DFT (r2SCAN) gives the potassium magnesium iridium oxide K₃MgIr₂O₉ (P6₃/mmc) a cell volume per atom of 13.3 Å3/atom.
PBE0 predicts that Ba₄CaMgSi₈B₄O₂₈ (Cm) has a cell volume per atom of 13.1 Å3/atom.
As measured, CaWO4 (I41/a) has a volume of 13.02 Å³/atom (298 K, diffraction). DFT (r2SCAN) predicts that calcium wolframate (P2/c) has a cell volume per atom of 12.7 Å3/atom.
MACE-MPA-0 (machine-learned potential) predicts that AgInTeSe (Cc) (P1 order with 67% unlike pairs) has a cell volume per atom of 32.0 Å3/atom.
r2SCAN+rVV10 gives ZnGa₂SiS₆ (C2) a cell volume per atom of 20.8 Å3/atom.
r2SCAN+rVV10 gives the yttrium gallium selenide Y₄GaSe₈ (F4̄3m) a cell volume per atom of 28.3 Å3/atom.
SevenNet-0 (machine-learned potential) predicts that the barium indium tin phosphide Ba₂InSnP (P2₁/m) has a cell volume per atom of 34.7 Å3/atom.
hybrid DFT (HSE06) predicts that BaSrCu intermetallic (I4mm) has a cell volume per atom of 39.3 Å3/atom.
DFT (r2SCAN) predicts that the lithium rhodium selenide LiRhSe₂ (P3̄m1) (at 4 GPa) has a cell volume per atom of 17.0 Å3/atom.
DFT (r2SCAN) gives BeHgSi₂Sb₄ (I4̄) a cell volume per atom of 27.3 Å3/atom.
PET-OMAD-S (machine-learned potential) gives AgIn2Sn (Cm) a cell volume per atom of 23.2 Å3/atom.
HISS gives Mg₄SnS₃Se₂ (Imm2) a cell volume per atom of 20.2 Å3/atom.
HISS predicts that Cu₂HgGeS₂Te₂ (C2) has a cell volume per atom of 23.9 Å3/atom.
r2SCAN+rVV10 predicts that TiCu₄As₂P₂ (R3̄m) has a cell volume per atom of 15.6 Å3/atom.
r2SCAN+rVV10 gives Ba₂TeI₂ (P3̄m1) a cell volume per atom of 47.3 Å3/atom.
DFT (r2SCAN) predicts that the scandium ruthenium silicide Sc₄Ru₇Si₆ (Im3̄m) has a cell volume per atom of 15.0 Å3/atom.
DFT-PBEsol gives V₄Nb₄Mo intermetallic (I4/mmm) a cell volume per atom of 15.2 Å3/atom.
r2SCAN-L predicts that Hf₂LiIn intermetallic (P4/mmm) has a cell volume per atom of 19.7 Å3/atom.
DFT (r2SCAN) predicts that the yttrium cobalt germanide YCoGe₃ (Cmmm) has a cell volume per atom of 17.9 Å3/atom.
DFT (r2SCAN) gives TaRh₄In₃ intermetallic (P4/mmm) a cell volume per atom of 16.3 Å3/atom.
r2SCAN+rVV10 gives the rubidium arsenide Rb₂As₃ (Fmmm) a cell volume per atom of 34.5 Å3/atom.
Experiment gives C10H8N2S2 (P21/c) a volume of 10.94 Å³/atom (153 K, diffraction). HSE06+D3 predicts that C₁₀H₈N₂S₂ (P2₁/c) has a cell volume per atom of 11.0 Å3/atom.
PET-OMat-S+D3(BJ) (machine-learned potential) predicts that InAl5AsSb5 (P3m1) has a cell volume per atom of 29.0 Å3/atom.
r2SCAN+D3(BJ) gives Zr2TiSe3Te3 (P3m1) (at 1.5 GPa) a cell volume per atom of 25.8 Å3/atom.